| compound | symmetry | case | method | remark | result | measured |
|---|---|---|---|---|---|---|
| GdMgNi4 | F-43m, cubic | - | r2SCAN, harmonic, at constant volume | - | harmonic heat capacity at 298 K by r2SCAN 139.8 J/(mol K) | - |
| YZrRu4 | F-43m, cubic | - | DFT (r2SCAN) | - | energy above hull 82 meV/atom; cohesive energy 6.15 eV/atom; states at Fermi level 0.55 per eV per atom; unenhanced Sommerfeld coefficient 7.74 mJ/(mol K²); density 9.54 g/cm³ | - |
| ScPtCo2 | P4/mmm, tetragonal | 10 GPa | PBEsol+DMFT | - | electronic heat capacity coefficient γ 39.448 mJ/(mol K²) | - |
| MgLaAuP2 | P3m1, trigonal | - | PET-OMAD-S (machine-learned potential) | - | lowest optical phonon at the zone centre (negative if imaginary) 69.88 cm⁻¹; mean linear thermal expansion coefficient at 300 K 15.94 10⁻⁶/K; thermal expansion coefficient across the c axis at 300 K 12.93 10⁻⁶/K; thermal expansion coefficient along the c axis at 300 K 21.98 10⁻⁶/K; mean Grüneisen parameter at 300 K 2.120; heat capacity at constant pressure at 300 K 119.35 J/(mol K) | - |
| Ba2ScVO6 | Fm-3m, cubic | - | DFT (r2SCAN) | - | isochoric heat capacity (50 K) 37 J/(mol K); isochoric heat capacity (100 K) 94 J/(mol K); isochoric heat capacity (200 K) 169 J/(mol K); isochoric heat capacity (298 K) 204 J/(mol K); isochoric heat capacity (600 K) 236 J/(mol K); isochoric heat capacity (1000 K) 244 J/(mol K) | - |
| La6In2Al | P-62m, hexagonal | - | DFT (r2SCAN) | - | energy above hull 24 meV/atom; cohesive energy 3.97 eV/atom; states at Fermi level 0.74 per eV per atom; unenhanced Sommerfeld coefficient 15.75 mJ/(mol K²); density 5.94 g/cm³ | - |
| Nb3Mn5Co3Zn | P3m1, trigonal | - | PBEsol+DMFT | - | electronic heat capacity coefficient γ 44.24 mJ/(mol K²) | - |
| CrMn2Si(110) surface | P4/mmm, tetragonal | 3.9 Å thick film | PBEsol+DMFT | - | electronic heat capacity coefficient γ 39.768 mJ/(mol K²) | - |
| Pd15Zn4Sb | P4/mmm, tetragonal | - | DFT (r2SCAN) | - | energy above hull 51 meV/atom; cohesive energy 3.83 eV/atom; states at Fermi level 0.88 per eV per atom; unenhanced Sommerfeld coefficient 41.2 mJ/(mol K²); density 11.06 g/cm³; formation energy with spin-orbit coupling -0.330 eV/atom | - |
| Ag2ZnF8 | P21/c | - | DFT (r2SCAN) | - | vibrational entropy (50 K) 33 J/(mol K); vibrational entropy (100 K) 96 J/(mol K); vibrational entropy (200 K) 209 J/(mol K); vibrational entropy (298 K) 295 J/(mol K); vibrational entropy (600 K) 470 J/(mol K); vibrational entropy (1000 K) 605 J/(mol K) | - |
| Pt | P63/mmc, hexagonal | - | r2SCAN, harmonic | - | ratio of the lowest phonon gap's upper edge to its lower (1 if there is no gap) by r2SCAN 1; zero-point energy by r2SCAN 21.0 meV per atom; vibrational entropy at 298 K by r2SCAN 43.0 J/(mol K) | Pt (Ag type (fcc), Fm-3m): standard entropy 9.95 cal/(mol K) (298 K) |
| MgZrAuIn | Pmmm, orthorhombic | - | DFT (r2SCAN) | - | energy above hull 98 meV/atom; cohesive energy 3.74 eV/atom; states at Fermi level 0.53 per eV per atom; unenhanced Sommerfeld coefficient 4.96 mJ/(mol K²); density 8.83 g/cm³; formation energy with spin-orbit coupling -0.449 eV/atom | - |
| SrCuSbOSe2 | P21/m | - | DFT (r2SCAN) | - | vibrational entropy (50 K) 33.0 J/(mol K); vibrational entropy (100 K) 90.0 J/(mol K); vibrational entropy (200 K) 171.6 J/(mol K); vibrational entropy (298 K) 225.6 J/(mol K); vibrational entropy (600 K) 325.8 J/(mol K); vibrational entropy (1000 K) 401.4 J/(mol K) | - |
| YSc2ZrSb2 | I4mm, tetragonal | - | DFT (r2SCAN) | - | energy above hull 80 meV/atom; cohesive energy 4.67 eV/atom; states at Fermi level 0.79 per eV per atom; unenhanced Sommerfeld coefficient 11.16 mJ/(mol K²); density 5.89 g/cm³; formation energy with spin-orbit coupling -0.847 eV/atom | - |
| C6H6ClNO2 | P21/m, monoclinic | - | r2SCAN+rVV10 | - | isochoric heat capacity (50 K) 46 J/(mol K); isochoric heat capacity (100 K) 78 J/(mol K); isochoric heat capacity (200 K) 118 J/(mol K); isochoric heat capacity (298 K) 157 J/(mol K); isochoric heat capacity (600 K) 251 J/(mol K); isochoric heat capacity (1000 K) 315 J/(mol K) | - |
| MgMn2B6 | Immm, orthorhombic | - | DFT (r2SCAN) | - | energy above hull 71 meV/atom; cohesive energy 5.28 eV/atom; states at Fermi level 0.29 per eV per atom; unenhanced Sommerfeld coefficient 6.12 mJ/(mol K²); density 4.15 g/cm³ | - |
| telluronevskite (Bi3TeSe2) | P-3m1 | - | r2SCAN+rVV10 | - | isochoric heat capacity (50 K) 88.8 J/(mol K); isochoric heat capacity (100 K) 128.4 J/(mol K); isochoric heat capacity (200 K) 143.4 J/(mol K); isochoric heat capacity (298 K) 147.0 J/(mol K); isochoric heat capacity (600 K) 148.8 J/(mol K); isochoric heat capacity (1000 K) 149.4 J/(mol K) | - |
| tetragonal perovskite SrRuO3 | I4/mcm, tetragonal | +1% strain applied along the [001] axis | PBEsol+DMFT | - | electronic heat capacity coefficient γ 39.815 mJ/(mol K²) | SrRuO3 (Pnma): Sommerfeld coefficient 30 mJ/(mol K²) (from 1 to 7 K, by relaxation calorimetry, on a polycrystal) |
| Pd2Ni(001) surface | I4/mmm, tetragonal | 10.9 Å thick film | PBEsol+DMFT | - | electronic heat capacity coefficient γ 36.84 mJ/(mol K²) | - |
| TiC2N6H12F6 | C2/m, monoclinic | - | r2SCAN+rVV10 | - | vibrational entropy (50 K) 43 J/(mol K); vibrational entropy (100 K) 119 J/(mol K); vibrational entropy (200 K) 256 J/(mol K); vibrational entropy (298 K) 373 J/(mol K); vibrational entropy (600 K) 648 J/(mol K); vibrational entropy (1000 K) 902 J/(mol K) | - |
| Sc2RuIn | P4/mmm, tetragonal | 6 GPa | PBEsol+DMFT | - | electronic heat capacity coefficient γ 3.120 mJ/(mol K²) | - |
| RuPtNi4 | C2/m | - | PBEsol+DMFT | - | electronic heat capacity coefficient γ 37.980 mJ/(mol K²) | - |
| amorphous Si56Ca32Al12 oxide | - | - | r2SCAN+rVV10 | a learned potential made the glass | vibrational entropy at 300 K 1.96 k_B per atom; zero-point energy 90.8 meV/atom | - |
| Ba3Hf2O7 | I4/mmm, tetragonal | - | r2SCAN, harmonic, at constant volume | - | harmonic heat capacity at 298 K by r2SCAN 254 J/(mol K) | - |